Computed values

When La3Ga5ZrO14 in P321 is calculated with r²SCAN, the energy above the convex hull is 4 meV per atom, the atomisation energy per atom is 5.98 eV/atom and the density is 5.82 g/cc.
When Mg2Te3O8 in C2/c (at 300 K) is calculated with r²SCAN, the size of cubic forces relative to harmonic forces in per cent for classical thermal motion is 15, the percentage contribution of four-phonon processes to the scattering of heat-carrying phonons is 7 and the coherence contribution to lattice thermal conductivity in percent is 13.
We ran r²SCAN on YScCoRu in F-43m and found that its magnetic moment per atom is 0.00 μB per atom.
When cubic perovskite SrFeO3 in Pm-3m (+1.5% biaxial strain in the (110) plane) is calculated with rVV10, the density of states N(E) averaged over approximately EF ± 0.2 eV is 0.247 states/eV per atom, the spin polarisation of the electronic states near the Fermi level is -29.71 %, the largest local spin magnetic moment μ_spin is 2.838 Bohr magnetons, the E_strain is 4.670 meV per atom and the average in-plane stress (tensile positive) is 4.575 GPa. In experiments on unstrained SrFeO3 (cubic perovskite, Pm-3m), the ordered moment is 2.7 μB (for Fe, 77 K, stoichiometric, helical order).
When SrYPd₄ in F-43m, no. 216 is calculated with r²SCAN, the dNN(Pd–Pd) is 2.73 Å, the Sr–Pd nearest-neighbor distance is 3.21 Å and the Y–Pd nearest-neighbor distance is 3.21 Å.
When L12 TiPd3 in Pm-3m is calculated with r²SCAN, the enthalpy of formation is -0.66 eV/atom. As measured, TiPd3 (P63/mmc) has a formation enthalpy of -260 kJ/mol (powder, direct synthesis calorimetry).
We ran r²SCAN on Sc₉MgZr₂ in P4/mmm, no. 123 and found that its density is 3.46 g/cc.
We ran r²SCAN on InGaTe₃ in Cc, no. 9 and found that its density is 5.44 g/cc, its energy above the lowest-energy combination of other phases is 3 meV per atom and its atomisation energy per atom is 2.84 eV/atom.
When the orthorhombic Zn₂SnO₄ (001) [spinel (100)]/TiO₂ (110) [P4₂/mnm] heterojunction is calculated with r2SCAN+rVV10 with HSE06 band edges, the valence band offset ΔEv (positive if lower in TiO₂) is -0.593 eV and the conduction band offset ΔEc (positive if lower in TiO₂) is -1.15 eV.
When BaPdPtSb2 in I4/mmm is calculated with r2SCAN+rVV10, the unscreened free-carrier plasma energy ħω_p is 3.78 eV, the unscreened plasma energy (minimum over polarisation directions) is 2.49 eV, the lowest plasmon energy ħω_pl is 12.30 eV, the solar absorptance at zero transmittance is 47 %, the visible light transmittance of a 10 nm film is 34 % and the spectral width of the hyperbolic regime is 0.00 eV.
We ran HSE06 + SOC on the junction between Ge and Si₀.₀₆₂₅Ge₀.₈₁₂₅Sn₀.₁₂₅ on a (001) Ge substrate and found that its conduction band offset ΔEc (positive if lower in Ge) is -0.0367 eV, its valence band offset ΔEv (positive if lower in Si₀.₀₆₂₅Ge₀.₈₁₂₅Sn₀.₁₂₅) is -0.193 eV, its calculated band gap of Ge is 0.716 eV and its calculated band gap of Si₀.₀₆₂₅Ge₀.₈₁₂₅Sn₀.₁₂₅ is 0.486 eV.
When KTlMo₂O₈ in P-3m1, no. 164 is calculated with r²SCAN, the conduction-band effective mass parallel to the ab plane is 5.4 m_e.
When F-43m ZnS(110) on Ia-3 Tm2O3(110) is calculated with r2SCAN+rVV10, the work of separation (WoS) is 1.51 J/m^2, the minimum atom–atom distance between film and substrate is 1.95 Å and the interface dipole potential is 2.56 eV.
When TiHf₂NbC₂ in Pm, no. 6 is calculated with MACE-MPA-0 (machine-learned potential), the enthalpy of formation is -0.64 eV/atom.
We ran rigid-ion Morse (force field) on MgZn4O5 in I4/mmm (-0.75% biaxial strain in the (100) plane) and found that its E_strain is 1.231 meV per atom and its average in-plane stress (tensile positive) is -2.908 GPa.
When Ca₂SnS₃ in Immm, no. 71 is calculated with r²SCAN, the effective electron mass in the b direction is 0.082 m_e, the me* along a is 1.3 m_e and the electron effective mass me* along the c direction is 1.6 m_e.
When TiNb₄ in R-3m, no. 166 is calculated with TASK, the calculated energy gap is 0.00 eV.
When ScTaMn₄ in R3m, no. 160 is calculated with r²SCAN, the D(EF) is 0.55 per eV per atom.
When C₈H₉NO₂S in P-1, no. 2 is calculated with r2SCAN+rVV10, the 24 component of the elastic stiffness tensor in Voigt notation is 1.9 GPa, the 25 component of the elastic stiffness tensor in Voigt notation is 4.0 GPa, the 26 component of the elastic stiffness tensor in Voigt notation is 1.2 GPa, the 34 component of the elastic stiffness tensor in Voigt notation is -5.0 GPa, the 35 component of the elastic stiffness tensor in Voigt notation is 7.4 GPa and the 36 component of the elastic stiffness tensor in Voigt notation is -1.2 GPa.
When RbEu₄F₁₀ in I4/mmm, no. 139 is calculated with r²SCAN, the Eu–F nearest-neighbor distance is 2.34 Å and the Rb–F nearest-neighbor distance is 2.82 Å.
When the point defect Al_Ga (next to 8 Ga and 4 Hf) in ordered Hf₀.₅Zr₀.₅Ga₃ in P4/mmm, no. 123 (1/24 substitution) is calculated with r²SCAN, the density of states N(E) averaged over approximately EF ± 0.4 eV is 0.377 states/eV per atom.
When YPt₃ on top of BeTe (001) is calculated with r2SCAN with HSE06 band edges (remark: this method failed its lab check), the electron Schottky barrier is 1.58 eV and the hole Schottky barrier is 0.82 eV.
We ran TPSS on Pd₃Au₃In₂ in Pmmm, no. 47 (-1.5% uniaxial strain parallel to [001]) and found that its reflectivity at 589 nm is 59.96 %, its real part of the complex refractive index at 589 nm is 2.343, its 589 nm extinction coefficient is 3.498, its real part of the complex refractive index at 193 nm is 1.454 and its 193 nm extinction coefficient is 1.796.
We ran r²SCAN on Eu₇Cl₂F₁₂ in P-6, no. 174 and found that its modulus of rigidity is 31.7 GPa, its Young modulus is 83.0 GPa, its Poisson's ratio ν is 0.31, its density is 6.74 g/cc, its bulk modulus under hydrostatic loading is 72.3 GPa and its universal anisotropy factor AU is 0.01.